Simulation summary

crystal	space group	functional	remark	result	measured
double perovskite Ba$_2$LuIrO$_6$	-	DFT (r2SCAN)	-	energy above hull 0.0 meV/atom; cohesive energy 5.89 eV/atom; states at Fermi level 0.30 per eV per atom; unenhanced Sommerfeld coefficient 7.2 mJ/(mol K²); density 8.62 g/cm³; formation energy with spin-orbit coupling -2.650 eV/atom	-
delafossite AgAlO$_2$	R$\bar{3}$m	PET-OMAD-S (machine-learned potential)	-	entropy at 298.15 K 72.08 J/(mol K)	-
Ga2 Pd1 Sc3	P4/mmm	PBEsol+DMFT	-	electronic heat capacity coefficient γ 5.886 mJ/(mol K²)	-
Co1 Hf1 In1 Pd1	P4/nmm	PBEsol+DMFT	-	electronic heat capacity coefficient γ 14.796 mJ/(mol K²)	-
alpha-Ti	-	PBEsol+DMFT	-	electronic heat capacity coefficient γ 2.667 mJ/(mol K²)	Sommerfeld coefficient = 3.35 mJ/(mol K²) (normal state, low-temperature heat capacity)
Al2 Bi1 Sb1	P$\bar{4}$m2	DFT (r2SCAN)	-	lowest optical phonon at the zone centre (negative if imaginary) 58.41 cm⁻¹; mean linear thermal expansion coefficient at 300 K 4.951 10⁻⁶/K; mean Grüneisen parameter at 300 K 0.603; heat capacity at constant pressure at 300 K 92.04 J/(mol K); entropy at 298.15 K 140.12 J/(mol K)	-
Ir2 Nb1 Ru1	P4/mmm	DFT (r2SCAN)	-	energy above hull 0.0 meV/atom; cohesive energy 7.29 eV/atom; states at Fermi level 0.66 per eV per atom; unenhanced Sommerfeld coefficient 6.20 mJ/(mol K²); density 16.34 g/cm³; formation energy with spin-orbit coupling -0.547 eV/atom	-
CoCu2Al2	I4mm	PBEsol+DMFT	-	electronic heat capacity coefficient γ 5.635 mJ/(mol K²)	-
Zr$_{62}$Ni$_{21}$Cu$_{17}$ metallic glass	-	DFT (r2SCAN)	a learned potential made the glass	vibrational entropy at 300 K 4.55 k_B per atom; zero-point energy 26.0 meV/atom	-
Co1 Ga5 Lu1	P4/mmm	DFT (r2SCAN)	-	energy above hull 0.0 meV/atom; cohesive energy 3.75 eV/atom; states at Fermi level 0.25 per eV per atom; unenhanced Sommerfeld coefficient 4.20 mJ/(mol K²); density 8.45 g/cm³	Sommerfeld coefficient = 5.999 mJ/(mol K²) (roughly, on a single crystal)
Bi2 Ga2 Sr1	P2/m	r²SCAN+rVV10	-	energy above hull 35 meV/atom; cohesive energy 3.05 eV/atom; states at Fermi level 0.009 per eV per atom; unenhanced Sommerfeld coefficient 0.10 mJ/(mol K²); density 6.92 g/cm³; formation energy with spin-orbit coupling -0.408 eV/atom	-
cotunnite-type CaH$_2$	Pnma	DFT (r2SCAN)	-	lowest optical phonon at the zone centre (negative if imaginary) 121.4 cm⁻¹; mean linear thermal expansion coefficient at 300 K 14.73 10⁻⁶/K; mean Grüneisen parameter at 300 K 1.225; heat capacity at constant pressure at 300 K 38.37 J/(mol K); entropy at 298.15 K 35.10 J/(mol K)	heat capacity = 41 J/(mol K) (298.15 K), standard entropy = 42 J/(mol K) (298.15 K)